Simulation summary

formula  symmetry  case  functional  remark  result  experiment
TlSc2CaC  P4/mmm, No. 123  -  DFT-r2SCAN  -  ρ 5.53 g cm⁻³; E_coh per atom 4.43 eV per atom; N(E_F) 0.793 per eV per atom  -
Zr3TcOs2  Immm  -  r²SCAN with the coupling to phonons  -  r2SCAN Sommerfeld coefficient 4.61 mJ/(mol K²)  -
ZnO  F-43m, No. 216  -  DFT-PBEsol  -  G_Hill 38.87 GPa; VRH-averaged elastic modulus E 107.0 GPa; elastic modulus C11 169.6 GPa; elastic modulus C12 132.7 GPa; elastic modulus C44 63.66 GPa; highest phonon frequency at q = 0 for the cell used in the calculation 529.1 cm-1  ZnO (P63mc): shear modulus 46 GPa (polycrystal, 298 K), Young's modulus 124 GPa (298 K)
SnPbSe2Te  R3m, No. 160  2D sheet, 1 layer  rev-vdW-DF2  -  cleavage energy 0.4 J m⁻²  -
KBS2  C2/m  -  r²SCAN+rVV10  -  V/N 22 Å³/atom  KBS2 (R-3c): volume 24.41 Å³/atom (diffraction)
Te3I2  C2/m, No. 12  -  r²SCAN+D4  -  ρ 5.56 g cm⁻³; energy above the convex hull of competing phases 197 meV/atom; N(E_F) 0.57 per eV per atom  -
Rb2NbO6As  P2_1/m, No. 11  -  DFT-r2SCAN  -  ρ 4.20 g cm⁻³; E_coh per atom 4.98 eV per atom  -
InAuCa2  Fm-3m, No. 225  -  DFT-r2SCAN  -  ΔE_f -0.6 eV per atom  -
ordered Sc0.5Ga0.5N  R-3m, No. 166  -  DFT-PBE  doubtful  harmonic mean of the directional hole effective masses 0.638 mₑ  -
Au2Eu2BaAs2  Immm, No. 71  -  DFT-PBE  -  largest local moment 6.72 Bohr magnetons; magnetization 0.84 T; magnitude of the spin polarization at the Fermi level 88 %; energy change from FM to the most stable non-FM ordering 3 meV per magnetic atom  -
NaLi4I5  P3m1  -  r²SCAN+rVV10  -  ρ 3.90 g cm⁻³; energy above the convex hull of competing phases 29 meV/atom; E_coh per atom 2.85 eV per atom  -
Y2CaSe4  Cmmm, No. 65  -  r²SCAN+rVV10  -  ΔE_f -2.1 eV per atom  -
MoHfCO  P3m1, No. 156  -  DFT-PBEsol  -  lowest optical phonon frequency at Γ (imaginary shown as negative) 138.8 cm-1; phonon resistivity ρ_ph perpendicular to c at T = 300 K 41.81 uOhm cm; phonon contribution to the c-axis resistivity at 300 K 624.0 uOhm cm; electron-phonon coupling constant λ 0.567; electron mean free path at 300 K 4.718 nm  -
AuGa2  Fm-3m  -  DFT-PBEsol  -  bulk resistivity at room temperature 10 uOhm cm  resistivity 13 μΩ cm (295 K, quoted from Jan et al.)
NaCl-type AgI  -  -  DFT-r2SCAN  -  ΔE_f -0.3 eV per atom  AgI (iodargyrite, P63mc): formation enthalpy -14.91 kcal/mol (298 K)
Ba2FeP2  Ibam  -  DFT-r2SCAN  -  ΔE_f -1.0 eV per atom  -